First-principles data

crystal; space group; case; expt.; functional; result
tetragonal Y2MgPd4Ga3; P-4m2, tetragonal; -; -; r2SCAN; "interband part of Im ε(ω) at a photon energy of 3 eV 8.0; interband part of Im ε(ω) at a photon energy of 5 eV 5.5"
BaV2O6; C2/m; -; -; PBEsol; min. optical phonon freq. at Γ (imag. as negative) 64.33 cm-1
orthorhombic Y4GaSbS9; Aea2, orthorhombic; -; -; r2SCAN; "hole effective mass along a 1.9 m₀; hole effective mass along the b axis 2.5 m₀; c-axis hole effective mass 6.9 m₀"
rhombohedral Bi2NiGaO6; R3, rhombohedral; -; -; r2SCAN+U; "electron effective mass in the ab plane 4.2 m₀; electron effective mass along c 3.8 m₀"
ScIrPtZn; F-43m; -; -; r2SCAN; "lightness (L*) 79; CIE 1976 a* coordinate 3; b* coordinate in CIELAB colour space 9; colour coordinate C* (CIELAB) 10"
monoclinic Rb2PtI4Cl2; C2/m, monoclinic; -; -; r2SCAN+rVV10; splitting of the top two valence bands 0.33 eV
Sr3Al4O9; P-1; (010) surface, ending in Sr over O, from the bulk band edges; -; r2SCAN; surface EA 0.40 eV
trigonal CuNiIn3; P3m1, trigonal; -; -; PBEsol+DMFT; "largest persistent d-electron local moment in the paramagnet 0.000 Bohr magnetons; largest instantaneous d-electron local moment 0.933 Bohr magnetons; quasiparticle mass renormalisation 1.081"
orthorhombic CoNiAgCu; Pmm2, orthorhombic; +1% [001] uniaxial strain; -; PBEsol; "longest Cu–X distance (X = first-shell neighbor) 2.596 Å; strain averaged over the two transverse directions -0.340 %"
tetragonal AgCuCdSiTe4; I-4, tetragonal; strontium at the silver position, at the defect's most favorable μ limit; -; r2SCAN+rVV10 with HSE06 band edges; defect formation enthalpy with the Fermi energy at midgap 2.04 eV
suolunite (Ca2Si2O5(OH)2·H2O); -; -; volume = 10.29 Å³/atom (diffraction); r2SCAN; V/N 10.2 Å³/atom
NiPt8; I4/mmm; -; -; r2SCAN; "elastic constant C11 259 GPa; elastic constant C12 260 GPa; elastic constant C13 181 GPa; elastic constant C33 493 GPa; elastic constant C44 111 GPa; elastic constant C66 152 GPa"